LiMn2AsS [P4mm] by r²SCAN → volume per atom 20.0 Å^3/atom
TiMoN2 [P63/mmc] by BLYP → volume per atom 10.3 Å^3/atom
wurtzite BP, external pressure of 1.5 GPa by GFN1-xTB (tight binding) → volume per atom 11.9 Å^3/atom; vs experimental value: BP (F-43m) at ambient pressure: volume = 11.77 Å³/atom (diffraction)
Sc2BC2 [I4/mmm] by GGA-PBEsol → volume per atom 11.5 Å^3/atom